First-principles data

## cubic SrCl<sub>2</sub>, 3 GPa
DFT-PBEsol results
remark: without LO-TO splitting
highest-frequency Γ mode without LO–TO splitting: 202 1/cm

## Al<sub>4</sub>PN<sub>3</sub> in R3m
DFT-PBEsol results
remark: without LO-TO splitting
highest-frequency Γ mode without LO–TO splitting: 728 1/cm

## WZ InAs
HSE06+D3 results
remark: without LO-TO splitting
highest-frequency Γ mode without LO–TO splitting: 226 1/cm
lab value: InAs (P63mc): highest zone-centre phonon 217.2 cm⁻¹ (nanostructure, 78 K, Raman scattering)

## chalcopyrite ZnGeAs<sub>2</sub> in I-42d
r²SCAN+rVV10 results
remark: without LO-TO splitting
highest-frequency Γ mode without LO–TO splitting: 275 1/cm
lab value: highest zone-centre phonon 276 cm⁻¹ (room-temperature micro-Raman)